C6H8CuIN2 (#14) was studied in r²SCAN+rVV10, where its average volume per atom equals 10.8 A^3/atom. When C6H8CuIN2 (P21/c) is measured, the volume is 12.03 Å³/atom (293 K, diffraction).

Within r2SCAN meta-GGA, lithium pertechnetate (#2) is found to have an average volume per atom of 14.2 A^3/atom.